Simulation summary

r2SCAN meta-GGA gives Mn8Nb3Zr (space group Cm) a mean Bader charge (Zr) of 1.30 e, a mean Bader charge (Nb) of 0.56 e and a mean Bader charge (Mn) of -0.37 e.
r2SCAN meta-GGA predicts that CoFeTa (space group Imma) has a unscreened plasma energy of free electrons of 3.67 eV, a least unscreened plasma energy over polarisations of 3.52 eV, a lowest plasmon of 20.45 eV, a plasmonic quality −ε1/ε2 at 633 nm of 0.08, a sunlight absorbed by an opaque piece of 38 % and a daylight through a 10 nm film of 17 %.
r2SCAN meta-GGA predicts that double perovskite barium yttrium tantalate (space group Fm-3m) has a calculated least direct gap of 4.00 eV and a calculated band gap with spin-orbit coupling of 3.93 eV. As measured, it has a band gap of 4.6 eV (powder, diffuse reflectance).
r2SCAN meta-GGA gives Zn2AgMgY4 (space group R-3m) a plasma frequency of 2.93 eV, a rms Fermi velocity of 3.42 ×10⁵ m/s, a resistivity times mean free path of 21.0 ×10⁻¹⁶ Ω m², a lowest plasma frequency of 2.84 eV, a highest plasma frequency of 3.11 eV and a resistivity times mean free path along best axis of 18.4 ×10⁻¹⁶ Ω m².
r2SCAN and HSE06 predicts that LiRuF6 (space group R-3) has a strongest infrared line of 631 cm-1, a strongest infrared line's intensity of 987 km/mol, a total infrared intensity of 2759 km/mol and a highest polar longitudinal frequency of 729 cm-1.
r2SCAN shifted to the HSE06 gap predicts that Cu2Mn2Ca3As4 (space group P-3m1) has a calculated onset above band gap of 1.05 eV, an onset of direct absorption at 10 per μm of 2.20 eV, a direct absorption at 589 nm of 8.0 per μm and an efficiency of an ideal solar cell 0.5 μm thick by direct absorption of 5.6 %.
r2SCAN meta-GGA gives SnAlAsO6 (space group P-31c) a mean electron effective mass of 0.29 m_e.
r2SCAN+U gives triclinic iron(III) vanadate an elastic constant (C45) of -0.1 GPa, an elastic constant (C46) of -1.7 GPa and an elastic constant (C56) of -4.9 GPa.
r2SCAN with HSE06 band edges gives interstitial H in AgZnVO4 (space group I-4) (in equilibrium with the phases into which the crystal would decompose) a formation energy with Fermi level in mid gap of 1.15 eV.
rVV10 predicts that C14 Mn2Sc has a spin moment of Mn of 1.30 μB.
r2SCAN+rVV10 predicts that Sn2GaNb5 (space group I4/mcm) has a shear modulus of 88 GPa and a Young's modulus of 225 GPa.
r2SCAN and r2SCAN+rVV10 predicts that InGeTe3 (space group P-31m) has an electronic permittivity of 11.8, an ionic permittivity of 6.25, a refractive index of 3.43, a birefringence of 0.672, a reflectance below the gap of 0.301 and an electronic polarisability of 29.8 Å³ per formula unit.
r2SCAN meta-GGA gives La2TaVN5 (space group P21) a states at the Fermi level per eV per atom of its element (La 5d) of 0.097, a states at the Fermi level per eV per atom of its element (La 4f) of 0.018, a states at the Fermi level per eV per atom of its element (Ta 5d) of 0.13, a states at the Fermi level per eV per atom of its element (V 3d) of 0.30 and a states at the Fermi level per eV per atom of its element (N 2p) of 0.021.
r2SCAN+rVV10 shifted to the HSE06 gap predicts that Nd2LaK3Te6 (space group C2/m) has a refractive index at long wavelengths of 2.49, an electronic permittivity of 6.18, a refractive index at 589 nm of 2.81, a birefringence at long wavelengths of 0.174, a birefringence at 589 nm of 0.313 and an onset of direct absorption at 1 per μm of 2.67 eV.
r2SCAN meta-GGA predicts that UCo4B (space group P6/mmm) has a field gradient Vzz (B) of -0.48 ×10²¹ V/m², a field gradient's asymmetry (B) of 0.00, a quadrupole coupling size (B) of 0.473 MHz and a highest NQR line (B) of 0.237 MHz.
r2SCAN+rVV10 and r2SCAN gives Y2GeTe4 (space group C2/m) a hole Frohlich coupling of 1.22, a hole polaron binding of 22 meV, a hole polaron mass of 0.61 m_e and a mean longitudinal polar phonon of 18 meV.